Computed values

amorphous Fe57B25Nb18 was studied in r²SCAN (remark: a learned potential made the glass), where its vibrational entropy at 300 K equals 2.97 k_B per atom and its zero-point energy equals 50.4 meV/atom.
Within r²SCAN, Sc2ZrZn6 (space group P6/mmm) is found to have an energy above hull of 9 meV/atom, a cohesive energy of 2.90 eV/atom, a states at Fermi level of 0.54 per eV per atom, an unenhanced Sommerfeld coefficient of 11.52 mJ/(mol K²) and a density of 6.20 g/cm³.
Rb3CaNp2O9 (space group No. 164) was studied in r²SCAN, where its energy above hull equals 50 meV/atom, its cohesive energy equals 5.31 eV/atom, its states at Fermi level equals 0.74 per eV per atom, its unenhanced Sommerfeld coefficient equals 26.4 mJ/(mol K²), its density equals 6.31 g/cm³ and its formation energy with spin-orbit coupling equals -2.780 eV/atom.
Within PBEsol+DMFT, Ta3CrW2C3 (space group No. 156) is found to have an electronic heat capacity coefficient γ of 9.756 mJ/(mol K²).
Ba3Sc2O6 (space group No. 139) was studied in r²SCAN, where its isochoric heat capacity (50 K) equals 55 J/(mol K), its isochoric heat capacity (100 K) equals 122 J/(mol K), its isochoric heat capacity (200 K) equals 199 J/(mol K), its isochoric heat capacity (298 K) equals 233 J/(mol K), its isochoric heat capacity (600 K) equals 262 J/(mol K) and its isochoric heat capacity (1000 K) equals 270 J/(mol K).
ZrTi2Pd4As4 (space group No. 6) was studied in r²SCAN, where its energy above hull equals 12 meV/atom, its cohesive energy equals 4.70 eV/atom, its states at Fermi level equals 0.15 per eV per atom, its unenhanced Sommerfeld coefficient equals 4.0 mJ/(mol K²) and its density equals 8.01 g/cm³.
Sc3RuZn2 (space group No. 123) was studied in r²SCAN, where its energy above hull equals 0.0 meV/atom, its cohesive energy equals 4.07 eV/atom, its states at Fermi level equals 0.60 per eV per atom, its unenhanced Sommerfeld coefficient equals 8.52 mJ/(mol K²) and its density equals 5.70 g/cm³.
Within PET-OMat, harmonic, on a structure that the potential relaxed and DFT didn't, Mg2VSe4F (space group No. 11) is found to have a ratio of the lowest phonon gap's upper edge to its lower (1 if there is no gap) by a learned potential of 1.24, a zero-point energy by a learned potential of 41.8 meV per atom and a vibrational entropy at 298 K by a learned potential of 237.6 J/(mol K).
Nb15W (space group No. 65) was studied in r²SCAN, where its energy above hull equals 5 meV/atom, its cohesive energy equals 6.53 eV/atom, its states at Fermi level equals 1.29 per eV per atom, its unenhanced Sommerfeld coefficient equals 48.5 mJ/(mol K²), its density equals 9.17 g/cm³ and its formation energy with spin-orbit coupling equals 0.000 eV/atom.
Y2Pd2Ge (space group C2/c) was studied in r²SCAN, where its energy above hull equals 64 meV/atom, its cohesive energy equals 5.00 eV/atom, its states at Fermi level equals 0.33 per eV per atom, its unenhanced Sommerfeld coefficient equals 3.85 mJ/(mol K²) and its density equals 7.59 g/cm³.
Cr2Se3 (space group P-31c) was studied in r²SCAN, where its energy above hull equals 0.0 meV/atom, its cohesive energy equals 3.74 eV/atom, its states at Fermi level equals 0.04 per eV per atom, its unenhanced Sommerfeld coefficient equals 0.45 mJ/(mol K²) and its density equals 5.53 g/cm³. Measurements on Cr2Se3 (M (monoclinic, I2/m), C2/m) find a density of 5.8 g/cm³. Measurements on Cr2Se3 (phase not stated) find a cohesive energy of 3.47 eV per atom (heats of formation).
Within r²SCAN, Rh8Ir2Pt (space group No. 12) is found to have an energy above hull of 1 meV/atom, a cohesive energy of 5.79 eV/atom, a states at Fermi level of 1.16 per eV per atom, an unenhanced Sommerfeld coefficient of 30.0 mJ/(mol K²), a density of 15.19 g/cm³ and a formation energy with spin-orbit coupling of -0.034 eV/atom.
Rb2CaZn3F12 (space group R-3m) was studied in r²SCAN, where its energy above hull equals 31 meV/atom, its cohesive energy equals 3.72 eV/atom, its states at Fermi level equals 0.26 per eV per atom, its unenhanced Sommerfeld coefficient equals 11.0 mJ/(mol K²) and its density equals 3.82 g/cm³.
Within r²SCAN+rVV10, amorphous Sn71W16Mg13 oxide (remark: a learned potential made the glass) is found to have a vibrational entropy at 300 K of 2.36 k_B per atom and a zero-point energy of 70.8 meV/atom.
YAg2F6 (space group No. 71) was studied in r²SCAN, where its energy above hull equals 47 meV/atom, its cohesive energy equals 4.33 eV/atom, its states at Fermi level equals 0.21 per eV per atom, its unenhanced Sommerfeld coefficient equals 4.50 mJ/(mol K²) and its density equals 5.60 g/cm³.
USi3 (space group No. 221) was studied in r²SCAN, where its isochoric heat capacity (50 K) equals 18.8 J/(mol K), its isochoric heat capacity (100 K) equals 49.2 J/(mol K), its isochoric heat capacity (200 K) equals 80.0 J/(mol K), its isochoric heat capacity (298 K) equals 90.0 J/(mol K), its isochoric heat capacity (600 K) equals 97.2 J/(mol K) and its isochoric heat capacity (1000 K) equals 98.8 J/(mol K). As measured, USi3 (Pm-3m) has a heat capacity of 98.4 J/(mol K) (cubic).
Within r²SCAN, Eu2FeH6 (space group No. 225) is found to have a vibrational entropy (50 K) of 18.0 J/(mol K), a vibrational entropy (100 K) of 49.5 J/(mol K), a vibrational entropy (200 K) of 97.2 J/(mol K), a vibrational entropy (298 K) of 133.2 J/(mol K), a vibrational entropy (600 K) of 227.7 J/(mol K) and a vibrational entropy (1000 K) of 320.4 J/(mol K).
ZrAlGe (space group Cmcm) was studied in r²SCAN, where its energy above hull equals 78 meV/atom, its cohesive energy equals 4.95 eV/atom, its states at Fermi level equals 0.43 per eV per atom, its unenhanced Sommerfeld coefficient equals 3.03 mJ/(mol K²) and its density equals 5.78 g/cm³.
Within r²SCAN, Mn2Al3 (space group P4132) is found to have a vibrational entropy (50 K) of 4.5 J/(mol K), a vibrational entropy (100 K) of 27.0 J/(mol K), a vibrational entropy (200 K) of 80.5 J/(mol K), a vibrational entropy (298 K) of 122.5 J/(mol K), a vibrational entropy (600 K) of 204.5 J/(mol K) and a vibrational entropy (1000 K) of 267.0 J/(mol K).
Pt12Zn3Al (space group No. 123) was studied in r²SCAN, where its energy above hull equals 4 meV/atom, its cohesive energy equals 5.21 eV/atom, its states at Fermi level equals 0.78 per eV per atom, its unenhanced Sommerfeld coefficient equals 29.6 mJ/(mol K²), its density equals 18.03 g/cm³ and its formation energy with spin-orbit coupling equals -0.427 eV/atom.
Within r²SCAN+rVV10, BaSr2Bi2 (space group No. 164) is found to have an isochoric heat capacity (50 K) of 81.5 J/(mol K), an isochoric heat capacity (100 K) of 110.5 J/(mol K), an isochoric heat capacity (200 K) of 121.0 J/(mol K), an isochoric heat capacity (298 K) of 123.0 J/(mol K), an isochoric heat capacity (600 K) of 124.5 J/(mol K) and an isochoric heat capacity (1000 K) of 124.5 J/(mol K).
Pd6SnTe2 (space group No. 107) was studied in r²SCAN, where its energy above hull equals 16 meV/atom, its cohesive energy equals 4.03 eV/atom, its states at Fermi level equals 0.40 per eV per atom, its unenhanced Sommerfeld coefficient equals 8.55 mJ/(mol K²), its density equals 9.84 g/cm³ and its formation energy with spin-orbit coupling equals -0.417 eV/atom. Measurements on Pd6SnTe2 (kojonenite, I4/mmm) find a density of 10.07 g/cm³ (calculated from X-ray cell).
Ni3Li (space group No. 139) was studied in PBEsol+DMFT, where its electronic heat capacity coefficient γ equals 34.948 mJ/(mol K²).
Ti5NbIn4 (space group No. 123) was studied in r²SCAN, where its energy above hull equals 72 meV/atom, its cohesive energy equals 4.12 eV/atom, its states at Fermi level equals 0.59 per eV per atom, its unenhanced Sommerfeld coefficient equals 13.8 mJ/(mol K²) and its density equals 6.93 g/cm³.
a-Hf19.7Sr13.2La5.8O61.3 was studied in r²SCAN+rVV10 (remark: a learned potential made the glass), where its vibrational entropy at 300 K equals 2.86 k_B per atom and its zero-point energy equals 58.0 meV/atom.
IrS4 (space group No. 14) was studied in r²SCAN+rVV10, where its energy above hull equals 57 meV/atom, its cohesive energy equals 4.26 eV/atom, its states at Fermi level equals 0.45 per eV per atom, its unenhanced Sommerfeld coefficient equals 5.35 mJ/(mol K²), its density equals 5.72 g/cm³ and its formation energy with spin-orbit coupling equals -0.279 eV/atom.
Within PBEsol+DMFT, CoGeOS (space group No. 129) is found to have an electronic heat capacity coefficient γ of 7.664 mJ/(mol K²).
Within r²SCAN, BaAu4In2Ga (space group No. 166) is found to have an energy above hull of 125 meV/atom, a cohesive energy of 3.33 eV/atom, a states at Fermi level of 0.32 per eV per atom, an unenhanced Sommerfeld coefficient of 6.08 mJ/(mol K²), a density of 10.92 g/cm³ and a formation energy with spin-orbit coupling of -0.406 eV/atom.
MgSO4 (space group Cmcm) was studied in r²SCAN, where its lowest optical phonon at the zone centre (negative if imaginary) equals 156.9 cm⁻¹, its mean linear thermal expansion coefficient at 300 K equals 11.99 10⁻⁶/K, its mean Grüneisen parameter at 300 K equals 1.114, its heat capacity at constant pressure at 300 K equals 95.40 J/(mol K) and its entropy at 298.15 K equals 85.44 J/(mol K). When it is measured, the linear thermal expansion coefficient is 12.5 10⁻⁶/K (300 K, neutron powder diffraction). When MgSO4 (orthorhombic) is measured, the standard entropy is 91.6 J/(mol K) (298 K). When MgSO4 (phase not stated) is measured, the heat capacity is 23.06 cal/(mol K) (298 K).
Within r²SCAN, harmonic, Cd2Ta2O7 (space group Fd-3m) (element: Cd) is found to have a ratio of the lowest phonon gap's upper edge to its lower (1 if there is no gap) by r2SCAN of 1.02, a zero-point energy by r2SCAN of 58.7 meV per atom, a vibrational entropy at 298 K by r2SCAN of 274 J/(mol K), a mean frequency of Cd's vibrations by r2SCAN of 98 cm⁻¹, a mean force constant of Cd by r2SCAN of 93 N/m and a root-mean-square displacement of Cd along one axis at 0 K by r2SCAN of 0.0439 Å.
Ti3Rh2Sn3 (space group No. 189) was studied in r²SCAN, where its energy above hull equals 81 meV/atom, its cohesive energy equals 4.88 eV/atom, its states at Fermi level equals 0.67 per eV per atom, its unenhanced Sommerfeld coefficient equals 12.64 mJ/(mol K²), its density equals 8.22 g/cm³ and its formation energy with spin-orbit coupling equals -0.537 eV/atom.
Within PBEsol+DMFT, Hf4TiPt3 (space group No. 65) (using the Ta4TiPt3 cell parameters) is found to have an electronic heat capacity coefficient γ of 14.728 mJ/(mol K²).